Simulation summary

r²SCAN+rVV10 run on Fr2PtP2 in Cmcm finished: P–P nearest-neighbor distance = 2.18 Å, minimum platinum–phosphorus bond distance d_min = 2.40 Å, minimum francium–platinum bond distance d_min = 3.56 Å, minimum francium–phosphorus bond distance d_min = 3.59 Å
r²SCAN+rVV10 run on BiTeS in C2/m, (001) surface, ending in Bi over TeS finished: mean of the two principal surface stresses (tension positive) = 0.0 N/m
r2SCAN run on KLiTe in Pnma, no. 62 finished: static relative permittivity = 9.2
r2SCAN run on Rb2WAs2O9 in P-1 finished: number of electrons in occupied 4p states per As atom = 1.2, DOS-weighted average of E − E_VBM over occupied As 4p states = -4.42 eV, number of electrons in occupied 2p states per O atom = 4.9, DOS-weighted average of E − E_VBM over occupied O 2p states = -2.05 eV
MS-PBEl run on HfNi2Si2 in I4/mmm, no. 139 finished: DOS near EF (about ±0.2 eV) = 0.501 states/eV per atom
PBEsol run on CsH2NaPd in I4mm, no. 107, (001) in-plane biaxial strain of +1.5% finished: calculated minimum direct band gap = 0.920 eV
r²SCAN + SOC run on AgAlSSe in Cc, no. 9, negative charge carriers (e⁻) finished: Seebeck coefficient at 900 K and a carrier concentration of 1e+18 cm⁻³ = -436 μV K⁻¹, Seebeck coefficient at 900 K and a carrier concentration of 1e+19 cm⁻³ = -244 μV K⁻¹, Seebeck coefficient at 900 K and a carrier concentration of 1e+20 cm⁻³ = -91 μV K⁻¹
RPA+ on r²SCAN's orbitals run on zinc blende indium monophosphide, interstitial vanadium diffusion, q = +3, unpaired electrons: 2 (remark: The program warned of excitonic_instability at the lowest form or on the highest hop, so an electronic state may not be the lowest) finished: migration energy for three-dimensional diffusion = 1.23 eV
r²SCAN with HSE06 band edges run on Mg4N4Zr in P-1, no. 2, Mg_i, in the growth limit that most favours this defect (remark: further charges may be stable) finished: charge-state +2 formation energy (EF at the VB maximum) = -1.07 eV, charge-state +1 formation energy (EF at the VB maximum) = 1.00 eV
r²SCAN+rVV10 run on BiSe4Sr3 in I4/mmm, no. 139 finished: total DOS at the Fermi energy calculated with SOC = 0.11 per eV per atom
r2SCAN run on Zr2Ti5NbCo2 in P4/mbm finished: bandwidth of hyperbolic dispersion = 0.00 eV, interband ε2 averaged over 800–2500 nm = 53
r²SCAN+U run on Ni2O4Sr in P2_1/m, no. 11, T/K = 600 finished: median group velocity of heat-carrying phonons along the direction of lowest thermal conductivity = 2.7 km/s, median heat-carrier lifetime in the least thermally conductive direction = 3.5 ps
PET-OMAD-S (machine-learned potential) run on NSnV3 in Pm-3m, no. 221 finished: volume per atom = 12.5 Å3/atom
HSE06 run on Br2Cl4Cs2S in I4/mmm, no. 139 finished: bulk modulus B = 9 GPa
r2SCAN run on (NH4)2TiF6 in P-3m1 finished: Eg (r2SCAN, no SOC) = 5.48 eV
r2SCAN run on MnCoB2 in Amm2 finished: logarithmic volume derivative of the magnetic moment = 1.30, inverse volume compressibility = 233 GPa
r²SCAN+rVV10 with HSE06 band edges run on DyPSSe3 in P-1, no. 2, Dy_i (remark: further charges may be stable) finished: number of unpaired electrons outside 4f shells in charge state +3 = 0.00, number of unpaired electrons outside 4f shells in charge state +1 = 0.00, number of unpaired electrons outside 4f shells in charge state 0 = 1
r2SCAN run on Ca3Rh2Zn in R-3c finished: ⟨V_Bader⟩(Ca) = 15.6 Å^3, ⟨V_Bader⟩(Rh) = 35.6 Å^3, ⟨V_Bader⟩(Zn) = 26.8 Å^3
r²SCAN+rVV10 run on tetragonal indium(II) telluride(110) slab in I4/mcm, no. 140, half a plane of In termination above Te finished: γ_surf = 0.29 J m-2
HSE06 run on antimony sesquioxide (Sb2O3) in C2/m, no. 12 finished: calculated smallest direct gap = 2.87 eV, bandgap calculated with spin–orbit coupling (SOC) = 2.55 eV, calculated smallest direct gap including spin–orbit coupling (SOC) = 2.85 eV [observed: Sb2O3 (orthorhombic, Pccn): optical gap = 3.3 eV; Sb2O3 (senarmontite, Fd-3m): band gap = 4.2 eV]
r2SCAN run on Ba2Au6Sn3 in P-62m finished: ⟨V_Bader⟩(Ba) = 27.1 Å^3, ⟨V_Bader⟩(Au) = 28.3 Å^3, ⟨V_Bader⟩(Sn) = 22.6 Å^3
r²SCAN+rVV10 run on P63/mcm Ti5Si3(0001) on P63/mmc BN(0001) finished: closest atomic contact across the interface = 2.52 Å, interface dipole potential step ΔV = 0.608 eV
r2SCAN run on Ag3F7Ge in Cm, no. 8 finished: K/G = 5.65, longitudinal speed of sound = 3.13 km/s, sound velocity vT (shear mode) = 1.19 km/s, vm = 1.34 km/s, T_Debye = 166 K, glass limit of κ_lat = 0.53 W/m-K
r2SCAN run on Na2O6SiU in I4_1/acd, no. 142 finished: volume per atom = 13.9 Å3/atom [observed: volume = 13.52 Å³/atom (diffraction)]